Computed values

## Nb$_{6}$FeRu (I4/mmm, tetragonal)
r²SCAN results
energy above hull: 56 meV/atom
cohesive energy: 6.28 eV/atom
states at Fermi level: 0.64 per eV per atom
unenhanced Sommerfeld coefficient: 12.00 mJ/(mol K²)
density: 8.89 g/cm³

## Hf$_{2}$Ti$_{2}$CN$_{3}$ (Cmmm, orthorhombic)
PBEsol+DMFT results
electronic heat capacity coefficient γ: 7.840 mJ/(mol K²)

## Ba$_{3}$Mg$_{2}$In$_{9}$ (Immm, orthorhombic)
r²SCAN results
energy above hull: 33 meV/atom
cohesive energy: 2.71 eV/atom
states at Fermi level: 0.43 per eV per atom
unenhanced Sommerfeld coefficient: 14.1 mJ/(mol K²)
density: 6.06 g/cm³

## Nb$_{2}$Ge (Pnma, orthorhombic)
r²SCAN results
energy above hull: 0.0 meV/atom
cohesive energy: 6.09 eV/atom
states at Fermi level: 0.37 per eV per atom
unenhanced Sommerfeld coefficient: 2.61 mJ/(mol K²)
density: 8.36 g/cm³

## ZrNiSi (I4/mmm, tetragonal)
PBEsol+DMFT results
electronic heat capacity coefficient γ: 6.288 mJ/(mol K²)

## Ta4VN5 (P-6m2)
PBEsol+DMFT results
electronic heat capacity coefficient γ: 1.29 mJ/(mol K²)

## TaVB$_{4}$ (P6/mmm, hexagonal)
GGA-PBEsol results
lowest optical phonon at the zone centre (negative if imaginary): 180.5 cm⁻¹
mean linear thermal expansion coefficient at 300 K: 5.545 10⁻⁶/K
mean Grüneisen parameter at 300 K: 1.609
heat capacity at constant pressure at 300 K: 96.36 J/(mol K)
entropy at 298.15 K: 77.64 J/(mol K)

## TiTa$_{7}$ (P4/mmm, tetragonal)
PBEsol+DMFT results
electronic heat capacity coefficient γ: 30.976 mJ/(mol K²)

## Sc$_{4}$AlGeN$_{2}$ (P$\bar{6}$m2, hexagonal)
r²SCAN results
energy above hull: 141 meV/atom
cohesive energy: 5.48 eV/atom
states at Fermi level: 0.43 per eV per atom
unenhanced Sommerfeld coefficient: 8.00 mJ/(mol K²)
density: 4.06 g/cm³

## TlMnAs$_{3}$S$_{6}$ (P31c, trigonal)
r²SCAN results
isochoric heat capacity (50 K): 95 J/(mol K)
isochoric heat capacity (100 K): 166 J/(mol K)
isochoric heat capacity (200 K): 231 J/(mol K)
isochoric heat capacity (298 K): 252 J/(mol K)
isochoric heat capacity (600 K): 268 J/(mol K)
isochoric heat capacity (1000 K): 272 J/(mol K)

## NiSe$_{2}$ (P$\bar{3}$m1, trigonal)
PBEsol+DMFT results
electronic heat capacity coefficient γ: 3.486 mJ/(mol K²)
observed: NiSe2 (Pa-3): Sommerfeld coefficient 8.49 mJ/(mol K²) (by heat capacity)

## ScFe$_{6}$Sn$_{6}$ (P6/mmm, hexagonal)
r²SCAN results
energy above hull: 51 meV/atom
cohesive energy: 4.03 eV/atom
states at Fermi level: 0.45 per eV per atom
unenhanced Sommerfeld coefficient: 13.7 mJ/(mol K²)
density: 8.16 g/cm³
formation energy with spin-orbit coupling: -0.057 eV/atom

## Zr4PtCu (P4/mmm)
r²SCAN results
energy above hull: 40 meV/atom
cohesive energy: 5.83 eV/atom
states at Fermi level: 0.60 per eV per atom
unenhanced Sommerfeld coefficient: 8.52 mJ/(mol K²)
density: 8.74 g/cm³
formation energy with spin-orbit coupling: -0.432 eV/atom

## ZrAg$_{2}$Zn$_{9}$ (R$\bar{3}$m, rhombohedral)
r²SCAN results
energy above hull: 63 meV/atom
cohesive energy: 2.15 eV/atom
states at Fermi level: 0.35 per eV per atom
unenhanced Sommerfeld coefficient: 10.0 mJ/(mol K²)
density: 8.14 g/cm³

## Ir5Rh4 (I4/mmm), (100) surface, 4.0 Å film
PBEsol+DMFT results
electronic heat capacity coefficient γ: 44.091 mJ/(mol K²)

## LiMgAs (F$\bar{4}$3m, cubic)
a learned potential, harmonic, at constant volume, without any electrons' part, on a structure that the potential relaxed and DFT didn't results
harmonic heat capacity at 298 K by a learned potential: 66.6 J/(mol K)